Calculated properties

With r²SCAN+rVV10, we obtain for HfRu(110) (Pm-3m)/BaSrTi2O6(100) (I4mm) [perovskite (110)] (remark: this method failed a lab check: work of separation) a work of separation of 2.36 J/m².
Measurements on unstrained CdS (sphalerite, F-43m) find a band gap of 2.42 eV (298 K). Calculations on hawleyite (CdS) (under +3% shear between [110] and [001]) with PBEsol yield a theoretical smallest direct gap of 0.910 eV.
Calculations on Cs2NpPu2Se6 (space group C2/m) with r²SCAN+rVV10 yield a magnetisation of 0.38 T.
With PBE0, we obtain for a C_{O}-In_{Ga} pair in beta-Ga2O3 (space group C2/m) (remark: C_O–In_Ga(+4) may not be converged) a transition level above valence band (+4/+3) of 2.48 eV.
With r²SCAN+rVV10 with HSE06 band edges, we obtain for AlN(11-20) (P63mc) with a FeNi3(110) (Pm-3m) overlayer (remark: this method failed a lab check: a barrier's change between two metals on one substrate) an electron barrier of 3.14 eV and a hole barrier of 2.51 eV.
Calculations on Cs2Gd6N2Te7 (space group C2/m) with r²SCAN+rVV10 shifted to the HSE06 gap yield a refractive index at long wavelengths of 2.59, an electronic permittivity of 6.73, a refractive index at 589 nm of 2.78, a birefringence at long wavelengths of 0.152, a birefringence at 589 nm of 0.164 and an onset of direct absorption at 1 per μm of 1.49 eV.
With rev-vdW-DF2, we obtain for a two-dimensional crystal of Hf2Se6Ta (space group C2/m) (2 monolayers) a density of states within about 0.2 eV of the Fermi level of 0.319 states/eV per atom.
Calculations on RhSi2Ti2(100) (space group P4/mbm) (thickness t = 9.1 Å) with vdW-DF3-opt1 yield a work function of 4.3 eV.
With r²SCAN+rVV10, we obtain for In2Te3 (space group Imm2) a bulk modulus of 25 GPa.
With r2SCAN, we obtain for Ag2F7Zn2 (space group P-1) a bulk modulus of 24 GPa.
Calculations on C3NbTi2(10-10) (space group P-3m1) (thickness t = 8.0 Å) with HSE06 yield a work function of 4.0 eV.
Calculations on Hg3Rh (space group Cmmm) with r²SCAN+rVV10 yield a shear modulus of 11 GPa and a Young's modulus of 32 GPa.
Calculations on Sb on Sc's site in CuScSb2S5 (space group Cmc21) with r²SCAN+rVV10 with HSE06 band edges (remark: further charges may be stable) yield an emission width at 300 K (electron capture at charge +2) of 0.31 eV.
With r2SCAN, we obtain for AsCu12S16Sb3 (space group Amm2) an elastic constant (C44) of 43.1 GPa, an elastic constant (C55) of 43.2 GPa and an elastic constant (C66) of 19.5 GPa.
Experiment gives C10H5F5Fe (P21/m) a volume of 10.81 Å³/atom (100 K, diffraction). Calculations on C10H5F5Fe (space group P21/m) with r²SCAN+D3(BJ) yield a volume of 11 Å³/atom.
With r2SCAN, we obtain for Li4O6RuSn (space group C2) an energy above hull of 20 meV/atom, a cohesive energy of 4.61 eV/atom, a density of 4.97 g/cm³ and a formation energy with spin-orbit coupling of -1.868 eV/atom.
Calculations on H_{i} in O8P2SnSr (space group C2/c) (in the growth regime where the defect forms most readily) with r²SCAN with HSE06 band edges yield a formation energy with Fermi level at valence band top (charge +1) of -2.04 eV, a formation energy with Fermi level at valence band top (charge 0) of 2.67 eV and a formation energy with Fermi level at valence band top (charge -1) of 6.37 eV.
Calculations on TiSbS2 (space group C2/c) with r2SCAN yield a states at the Fermi level of 0.51 per eV per atom.
In experiments on Sr(Co0.5W0.5)O3 (alloy, perovskite, I4/m), the Néel temperature is 22 K. Calculations on CoO6Sr2W (space group C2/m) with r²SCAN+U yield a Neel temperature of 26 K, a mean field temperature of 34 K, a Curie Weiss temperature of -35 K, a magnon bandwidth of 5.9 meV and a fastest magnon speed of 4.2 km/s.
With r2SCAN, we obtain for MgPtZr (space group Pnma) a field gradient Vzz (Mg) of -0.94 ×10²¹ V/m², a field gradient's asymmetry (Mg) of 0.80, a quadrupole coupling size (Mg) of 4.50 MHz, a highest NQR line (Mg) of 1.23 MHz, a field gradient Vzz (Zr) of 5.48 ×10²¹ V/m² and a field gradient's asymmetry (Zr) of 0.01.
Calculations on Hf6VSb2 (space group P-62m) (at 1.5 GPa) with PBEsol+DMFT yield a largest lasting moment of a d shell in the paramagnet of 0.281 μB, a largest instantaneous moment of a d shell of 1.884 μB and a mass enhancement of the quasiparticles of 1.069.
In experiments on CW (P-6m2), the shear modulus is 270 GPa (ceramic, typical value), the Young's modulus is 720 GPa (hexagonal), the Poisson's ratio is 0.194, the C11 is 720 GPa (single crystal, ultrasonic pulse-echo), the C12 is 254 GPa (single crystal) and the C13 is 267 GPa (single crystal). With optB88-vdW, we obtain for hexagonal CW (space group P-6m2) an isotropic shear modulus of 276 GPa, an isotropic Young's modulus of 667 GPa, an isotropic Poisson's ratio of 0.210, an elastic constant C11 of 691 GPa, an elastic constant C12 of 231 GPa and an elastic constant C13 of 171 GPa.
With HSE06, we obtain for a Ge_{Zr}-Va_{Zr} pair in monoclinic O2Zr (remark: the host may rearrange around Ge_Zr–v_Zr(-2); Ge_Zr–v_Zr(-4) may not be converged) a transition level above valence band (-2/-4) of 2.20 eV and a transition level below conduction band (-2/-4) of 3.01 eV.
Calculations on CuZn(110) on Zr-ended CaZrO3(010) (orthorhombic perovskite structure) with r²SCAN+rVV10 (remark: this method failed a lab check: a work of adhesion's change between two substrates) yield a work of separation of 1.03 J/m², a work of adhesion (at most twice the metal's surface energy) of 1.03 J/m² and a contact angle of 111 degrees.
Calculations on Al12BaCu6 (space group R-3m) with r2SCAN yield a resistivity times mean free path along worst axis of 26.4 ×10⁻¹⁶ Ω m².
Calculations on IrNbRhW (space group I-4m2) with r2SCAN yield an interband ε2 (0.5 eV) of 45, an interband ε2 (0.75 eV) of 15, an interband ε2 (1 eV) of 13, an interband ε2 (1.25 eV) of 16, an interband ε2 (1.5 eV) of 20 and an interband ε2 (2 eV) of 36.
Calculations on CuScSnS4 (space group Imma) with r2SCAN yield a volume of 20 Å³/atom.
Calculations on Tl-1201 (Ba2CuO5Tl) with r2SCAN yield an electrons per atom (filled shells, Tl 6s) of 1.0, a band centre from the Fermi level (filled shells, Tl 6s) of -5.00 eV, an electrons per atom (filled shells, Tl 6p) of 0.8, a band centre from the Fermi level (filled shells, Tl 6p) of -2.28 eV, an electrons per atom (filled shells, Ba 5p) of 5.9 and a band centre from the Fermi level (filled shells, Ba 5p) of -10.27 eV.
With r2SCAN, we obtain for Sn2SrZn2(001) (space group P21/m) (terminated by Sr over Sn and, on the other side, terminated by Zn over 2 Sn) a mean surface energy of 0.82 J/m² and a mean tensile surface stress averaged over directions of -0.6 N/m.
With r²SCAN+D3(BJ), we obtain for BSe (space group R-3m) (under biaxial strain of -0.8% in the (0001) plane) a lowest optical phonon at the zone centre (negative if imaginary) of 133.2 cm⁻¹, a mean lattice thermal conductivity at 300 K of 81.56 W/(m K), a lattice thermal conductivity across the c axis at 300 K of 120.4 W/(m K) and a mean lattice thermal conductivity at 300 K with a single isotope of each element of 170.3 W/(m K).
With r²SCAN+rVV10, we obtain for Bi4PdRh3Sr2 (space group P-4m2) a permittivity at 633 nm (ε1) of -3.6 and a permittivity at 633 nm (ε2) of 9.8.
With r2SCAN, we obtain for amorphous Sn47Zr24Al17In12 oxide (remark: a learned potential made the glass) a static dielectric constant of 15.659.